With r²SCAN, we obtain for Zr₆ON₅ (C2/m) an elastic constant C11 of 418 GPa, an elastic constant C12 of 150 GPa, an elastic constant C13 of 175 GPa, an elastic constant C22 of 416 GPa, an elastic constant C23 of 179 GPa and an elastic constant C33 of 393 GPa.

With r2SCAN+U, we obtain for MnZr2TaO8 (C2/m) a DOS effective mass m_d* of the conduction band of 2.0 m₀, a N_C (300 K) of 7.2e+19 cm⁻³, an energy separation to the next conduction band of the same spin of 2.13 eV, a separation between E_c↑ and E_c↓ of 1.69 eV, a m_h of 2.8 m₀ and a m_dh* of 3.2 m₀.

Calculations on S on Cl's site in C21H14BrClN2 (P-1) (in equilibrium with the phases into which the crystal would decompose) with r2SCAN+rVV10 with HSE06 band edges (remark: Its formation energy is below zero at every Fermi level, so either the crystal takes up this defect in bulk, or a competing phase that would limit it isn't listed) yield a ΔH_f (E_F = E_VBM + E_g/2) of -0.20 eV.

Calculations on antiperovskite ZnNi₃N with r²SCAN yield a formation energy from the elements of -0.17 eV/atom.

Calculations on La2YCu6 (P6/mmm) with r²SCAN yield a nearest-neighbour Cu–Cu distance of 2.44 angstrom, a NN Y–Cu separation of 3.08 angstrom and a NN La–Cu separation of 3.11 angstrom.

Calculations on VCu₃Se₂Te₂ (R3m) with r²SCAN yield a V/N of 23.7 Å^3/atom.

Calculations on Ni2PdAl2 (P4/mbm) with r²SCAN yield a V/N of 12.6 Å^3/atom.

With r²SCAN, we obtain for RuCoFe₂P₂ (Pmc2₁) a ρλ figure of merit along the worst transport axis of 34.0 ×10⁻¹⁶ Ω m² and a spin polarization P of the electric current of 34 %.

With r²SCAN, we obtain for TeSeO₄ (Cc) (remark: without LO-TO splitting) a highest-frequency Γ mode without LO–TO splitting of 825 1/cm.

Calculations on Au₆Pd₅Sc (Immm) with r²SCAN yield a DOS(E_F) of 0.41 per eV per atom.

Calculations on CrFeKS₃ (P2₁/m) with r²SCAN yield a formation energy from the elements of -1.05 eV/atom.

Calculations on ikunolite (Bi₄S₃) with r2SCAN+rVV10 yield a unit-cell parameter a of 4.164 angstrom, a c of 39.93 angstrom, a density of 7.742 g/cm3 and an average nearest-neighbor distance ⟨d_NN⟩ of 2.866 angstrom. When it is measured, a = 4.15, c = 39.19 Å (diffraction) and the density is 7.97 g/cm³ (ikunolite).

With GGA-PBEsol, we obtain for In₃Ga₄N₇ (R3m) a V/N of 13.1 Å^3/atom.

Calculations on C₂H₆Cl₅SeTa (Cmc2₁) with PET-MAD-S 1.6+D3(BJ) (machine-learned potential) yield a V/N of 17.4 Å^3/atom.

With HSE, we obtain for C10H10BrF6N2P (P21/c) a calculated E_gap of 4.87 eV.

With r2SCAN+rVV10, we obtain for GdSnTe (P4/nmm) (remark: the magnetic order is undecided) a largest atom-resolved magnetic moment of 7.09 Bohr magnetons, a μ_0M of 0.00 T, an absolute spin polarisation at the Fermi level of 0.00 % and a min(E_non-FM) − E_FM of -2 meV per magnetic atom.